DFT results

BiZn2Pb2SbF2 (P4mm, #99) by PET-MAD-S 1.6 (machine-learned potential) => single-crystal elastic constant C11 88.38 GPa, single-crystal elastic constant C12 28.79 GPa, single-crystal elastic constant C13 35.08 GPa, single-crystal elastic constant C33 58.36 GPa, single-crystal elastic constant C44 -7.00 GPa
CdI2-type cobalt(II) bromide by PBE+U (remark: from a calculation that gave no moduli) => single-crystal elastic constant C11 52.5 GPa, single-crystal elastic constant C12 17.0 GPa, single-crystal elastic constant C13 0.6 GPa, single-crystal elastic constant C33 1.7 GPa, single-crystal elastic constant C44 0.2 GPa, single-crystal elastic constant C66 17.8 GPa
Sn3Cu2La (P6/mmm, #191) by r2SCAN meta-GGA => single-crystal elastic constant C11 88.20 GPa, single-crystal elastic constant C12 64.13 GPa, single-crystal elastic constant C13 52.89 GPa, single-crystal elastic constant C33 134.5 GPa, single-crystal elastic constant C44 -0.21 GPa
C15 V2Hf (Fd-3m, #227) by DFT (PBE) (remark: from a calculation that gave no moduli) => single-crystal elastic constant C11 141 GPa, single-crystal elastic constant C12 145 GPa, single-crystal elastic constant C13 145 GPa, single-crystal elastic constant C33 141 GPa, single-crystal elastic constant C44 -1.1 GPa, single-crystal elastic constant C66 -1.1 GPa [expt.: C11 128 GPa (Laves C15, 200 K), C12 102 GPa (Laves C15, 200 K), C44 17 GPa (200 K, sound velocity)]
ZnAl2Fe9 (P-3m1, #164) by HSE06 hybrid DFT (remark: doubtful) => single-crystal elastic constant C11 125.7 GPa, single-crystal elastic constant C12 99.61 GPa, single-crystal elastic constant C13 73.87 GPa, single-crystal elastic constant C33 295.1 GPa, single-crystal elastic constant C44 10.67 GPa